Compound	Symmetry	Case	Theory	Remark	Result	experiment
Fe3(SO4)2(OH)5·2H2O	P1	-	r²SCAN+U+rVV10	-	energy above the hull (EAH) 0.0 meV/atom; D_calc 3.04 g/cm3	(H3O)Fe3(SO4)2(OH)6 (hydronium jarosite, R-3m): density 3.01 g/cm³
GeAsS	Pnna, #52	hydrogen interstitial defect	r²SCAN+rVV10 with HSE06 band edges	-	(+1/-1) transition level above the valence band 1.76 eV; (+1/-1) transition level below the conduction band 0.83 eV	-
LaNiZn4	P-6m2, #187	-	r2SCAN	-	modulus of rigidity 41.6 GPa; tensile modulus 109 GPa; Poisson coefficient 0.30; D_calc 7.50 g/cm3; bulk modulus (K) 92.1 GPa; elastic anisotropy index Aᵁ 0.17	-
IrTaO4	I41md	(100) surface	r2SCAN	-	VBM depth below vacuum 5.79 eV	-
CdMnCr4S8	F-43m, #216	-	r²SCAN shifted to the HSE06 gap	-	n∞ 2.75; ε_inf 7.55; refractive index at a wavelength of 589 nm 3.08; lowest photon energy with direct absorption coefficient α_dir ≥ 1 μm⁻¹ 2.40 eV; computed optical absorption onset relative to Eg 0.43 eV; lowest photon energy with direct absorption coefficient α_dir ≥ 10 μm⁻¹ 2.69 eV	-
Pt(NH3)4Cl2	I4/mmm, #139	-	HSE06	-	computed direct gap Eg^dir 4.26 eV; computed Eg^SOC 4.08 eV; computed minimum vertical band gap in the presence of SOC 4.08 eV	-
(001) ScRh2Ge surface	I4/mmm, #139	outermost layer 2 Rh, subsurface ScGe and, on the other side, outermost layer ScGe, subsurface 2 Rh	r2SCAN	-	average surface energy 1.87 J/m2; tensile surface stress averaged over both faces and all in-plane directions 1.3 N/m	-
Ca2Rh3Au	R-3m, #166	-	r2SCAN	-	root mean square Fermi velocity 3.62 10⁵ m/s; plasma frequency along the a axis 3.84 eV; ωp (E ∥ b) 3.84 eV; unscreened plasma frequency along c 1.82 eV	-
LaMgNi2P2	P-3m1, #164	-	r2SCAN	-	computed band gap 0.00 eV	-
BaEuHfZrO6	F-43m, #216	-	HSE06	-	volume per atom 14.4 A^3/atom	-
Cu3GeF8	C222, #21	-	r2SCAN	-	D_calc 4.27 g/cm3	-
Mg2Pt9Sb	P4/mmm, #123	-	r2SCAN	-	ρλ product along the least favorable axis 24.2 ×10⁻¹⁶ Ω m²	-
LaOS	Cmce, #64	at T = 300 K	r2SCAN	-	κL ∥ a (within one 100 nm grain) 2.0 W/m·K; phonon thermal conductivity in the b direction inside one 100 nm grain 5.0 W/m·K; c-axis κph within one 100 nm crystallite 4.8 W/m·K	-
PrInO3	Pnma	interstitial Pr	r²SCAN with HSE06 band edges	further charges may be stable	unpaired electron count excluding 4f shells at charge +3 0.00; unpaired electron count excluding 4f shells at charge +2 1; unpaired electron count excluding 4f shells at charge +1 0.00	-
BiAlO3	P4mm, #99	cadmium-for-aluminum substitution, on 1 of 8 sublattice sites	PBEsol	doubtful: the moment doesn't fit the electron count, so bands are partly filled on this k-mesh	computed largest Eg near the Fermi energy 1.813 eV; computed HOMO-LUMO energy gap ΔEHL 0.000 eV	-
Al4P3As	R-3m	-	GFN1-xTB (tight binding)	-	lowest zone-center optical phonon frequency (negative if imaginary) 88.03 1/cm	-
ZnPdF4	C2/c, #15	-	r2SCAN	-	asymptotic Curie temperature 9.0 K	-
AgCd2AlS4	I-42m, #121	holes	r²SCAN + spin-orbit coupling	-	thermoelectric power (TEP) at 300 K with doping of 1e+18 per cubic centimetre 732 μV K⁻¹; thermoelectric power (TEP) at 300 K with doping of 1e+19 per cubic centimetre 534 μV K⁻¹; thermoelectric power (TEP) at 300 K with doping of 1e+20 per cubic centimetre 339 μV K⁻¹; thermoelectric power (TEP) at 300 K with doping of 1e+21 per cubic centimetre 159 μV K⁻¹	-
Ti2Rh2CoCuAl2	P-4m2, #115	-	PET-OMat-S (machine-learned potential)	-	bulk modulus B0 165 GPa	-
Ba5Zn6	P-6m2, #187	-	PBEsol	-	lowest zone-center optical phonon frequency (negative if imaginary) 40.44 1/cm	-
HgTeCl	P-1	sheet, 3 layers	HSE06+D3	-	cleaving energy 0.31 J/m2	-
CaCTeO5	Pbca	-	r2SCAN	-	O 2p electron count per atom (filled states) 4.9; centroid of the occupied O 2p PDOS (E_VBM = 0) -2.83 eV	-
YMo2Ge2C	P4/mmm, #123	-	r2SCAN	-	germanium electric field gradient (Vzz) 2.09 ×10²¹ V/m²; Ge-site field-gradient asymmetry parameter 0.00; abs(CQ) for Ge 9.89 MHz; frequency of the uppermost Ge NQR line 1.65 MHz; carbon electric field gradient (Vzz) 2.89 ×10²¹ V/m²; C-site field-gradient asymmetry parameter 0.00	-
In3GaP3Bi	Cm, #8	-	HSE06	-	volume per atom 26.9 A^3/atom	-
GaP3O9	Cc, #9	-	r2SCAN	-	dominant Raman mode frequency 415 1/cm; integrated intensity of the strongest Raman line as a percentage of the total 13; absolute Raman efficiency of the dominant peak 21 ×10⁻⁹ per cm per sr; differential Raman cross section per unit volume summed over all lines 170 ×10⁻⁹ per cm per sr; average ion-clamped dielectric constant 2.62	-
(10-11) NiCuSb2 surface	P-3m1, #164	outermost layer a half layer of Ni, subsurface Sb	r2SCAN	-	direction-averaged surface stress (tensile positive) 0.8 N/m	-
LiNbO3-type MgTiO3	R3c	+1% biaxial strain in the (0001) plane	HSE06	-	volume per atom 10.3 A^3/atom	unstrained MgTiO3 (R-3): volume 10.25 Å³/atom (diffraction)
C16H17NO3S2	P-1	-	r²SCAN + spin-orbit coupling	-	r2SCAN band gap with spin-orbit coupling 2.37 eV	-
K2Sc2NpSe6	C2/m, #12	237Np Mössbauer spectrum	r²SCAN+rVV10	-	isomeric shift of Np referred to NpAl2 -2 mm/s	-
delafossite YCuO2	R-3m, #166	sheared by +4.5% between the [11-20] and [1-100] axes	r2SCAN	doubtful: differences from other cells or methods may come from unequal k-meshes, smearings or other settings	mean κ_lat (T = 300 K) 19.83 W/m·K; κL (⊥ c, 300 K) 18.08 W/m·K; phonon thermal conductivity along the c-axis at 300 K 23.33 W/m·K; lattice thermal conductivity (κxx + κyy + κzz)/3 at 300 K with one isotope per element 20.15 W/m·K	-
C2/m In2Ge2O7(010) on R-3m RbLaSe2(0001)	-	-	r²SCAN+rVV10 with HSE06 band edges	-	valence band offset ΔEv (positive if lower in the substrate) -1.93 eV; conduction band offset ΔEc (positive if lower in the substrate) -0.928 eV	-
HfNiCu4	F-43m, #216	-	r2SCAN	-	5d-projected local density of states at the Fermi level per eV per hafnium atom 0.52; 3d-projected local density of states at the Fermi level per eV per nickel atom 0.27; 3d-projected local density of states at the Fermi level per eV per copper atom 0.13	-